Simulation summary

Experiment gives unstrained NbN (phase not stated) a Sommerfeld coefficient of 2.6 mJ/(mol K²) (low-temperature specific heat). PBEsol+DMFT gives δ′-NbN (P63/mmc) (+1% biaxial strain in the (11-20) plane, other dimensions held) an electronic heat capacity coefficient γ of 1.076 mJ/(mol K²).

PBEsol+DMFT gives tetragonal RuRhAu2 (#119) an electronic heat capacity coefficient γ of 23.164 mJ/(mol K²).

r2SCAN gives tetragonal NbPd7Sb2 (#139) an energy above hull of 64 meV/atom, a cohesive energy of 4.40 eV/atom, a states at Fermi level of 0.66 per eV per atom, an unenhanced Sommerfeld coefficient of 15.5 mJ/(mol K²), a density of 10.15 g/cm³ and a formation energy with spin-orbit coupling of -0.376 eV/atom.

As measured, Ti5O9 (P-1) has a cohesive energy of 6.5731 eV per atom (triclinic, 0 K) and a density of 4.31 g/cm³ (triclinic, X-ray density). r2SCAN gives Ti5O9 (P-1) an energy above hull of 0.0 meV/atom, a cohesive energy of 6.78 eV/atom, a states at Fermi level of 0.23 per eV per atom, an unenhanced Sommerfeld coefficient of 7.4 mJ/(mol K²) and a density of 4.31 g/cm³.

r2SCAN gives orthorhombic Sc6CoCu5 (#71) an energy above hull of 11 meV/atom, a cohesive energy of 4.30 eV/atom, a states at Fermi level of 0.64 per eV per atom, an unenhanced Sommerfeld coefficient of 18.1 mJ/(mol K²) and a density of 5.34 g/cm³.

r2SCAN predicts that tetragonal Zr5Zn (#123) has an energy above hull of 44 meV/atom, a cohesive energy of 5.05 eV/atom, a states at Fermi level of 1.32 per eV per atom, an unenhanced Sommerfeld coefficient of 18.72 mJ/(mol K²) and a density of 6.62 g/cm³.

r2SCAN gives amorphous Ni63Si28Cu9 (remark: a learned potential made the glass; some cells are partly ordered) a vibrational entropy at 300 K of 3.34 k_B per atom and a zero-point energy of 41.8 meV/atom.

r2SCAN gives rhombohedral Sc3Zr2N4 (#166) an energy above hull of 61 meV/atom, a cohesive energy of 6.60 eV/atom, a states at Fermi level of 0.32 per eV per atom, an unenhanced Sommerfeld coefficient of 6.84 mJ/(mol K²) and a density of 5.23 g/cm³.

r2SCAN gives tetragonal SrMgIr2Si (#129) an energy above hull of 0.0 meV/atom, a cohesive energy of 5.20 eV/atom, a states at Fermi level of 0.22 per eV per atom, an unenhanced Sommerfeld coefficient of 2.60 mJ/(mol K²), a density of 9.27 g/cm³ and a formation energy with spin-orbit coupling of -0.681 eV/atom.

r2SCAN predicts that NiAl3 (Pnma) has an isochoric heat capacity (50 K) of 11.2 J/(mol K), an isochoric heat capacity (100 K) of 42.0 J/(mol K), an isochoric heat capacity (200 K) of 76.4 J/(mol K), an isochoric heat capacity (298 K) of 88.0 J/(mol K), an isochoric heat capacity (600 K) of 96.8 J/(mol K) and an isochoric heat capacity (1000 K) of 98.8 J/(mol K).

r2SCAN+rVV10 gives ZnIn4P4S (R3m) a vibrational entropy (50 K) of 44 J/(mol K), a vibrational entropy (100 K) of 115 J/(mol K), a vibrational entropy (200 K) of 233 J/(mol K), a vibrational entropy (298 K) of 319 J/(mol K), a vibrational entropy (600 K) of 484 J/(mol K) and a vibrational entropy (1000 K) of 609 J/(mol K).

r2SCAN predicts that hexagonal LaC8 (#191) has an energy above hull of 47 meV/atom, a cohesive energy of 7.28 eV/atom, a states at Fermi level of 0.16 per eV per atom, an unenhanced Sommerfeld coefficient of 3.51 mJ/(mol K²) and a density of 3.84 g/cm³.

r2SCAN predicts that CaMnGe2 (P21/m) has an energy above hull of 98 meV/atom, a cohesive energy of 3.70 eV/atom, a states at Fermi level of 0.40 per eV per atom, an unenhanced Sommerfeld coefficient of 3.80 mJ/(mol K²) and a density of 4.91 g/cm³.

r2SCAN gives orthorhombic Hf2TaC3 (#62) an energy above hull of 9 meV/atom, a cohesive energy of 8.24 eV/atom, a states at Fermi level of 0.22 per eV per atom, an unenhanced Sommerfeld coefficient of 3.06 mJ/(mol K²), a density of 13.29 g/cm³ and a formation energy with spin-orbit coupling of -0.980 eV/atom.

As measured, RuB2 (Pmmn) has a Sommerfeld coefficient of 1.65 mJ/(mol K²) (from 0.085 to 3 K, from the heat capacity, on a polycrystal). PBEsol+DMFT predicts that RuB2 (Pmmn) (-0.5% biaxial strain in the (010) plane) has an electronic heat capacity coefficient γ of 1.413 mJ/(mol K²).

r2SCAN gives hexagonal Sc3Zr3MnBi2 (#189) an energy above hull of 43 meV/atom, a cohesive energy of 4.51 eV/atom, a states at Fermi level of 0.94 per eV per atom, an unenhanced Sommerfeld coefficient of 19.98 mJ/(mol K²), a density of 6.93 g/cm³ and a formation energy with spin-orbit coupling of -0.388 eV/atom.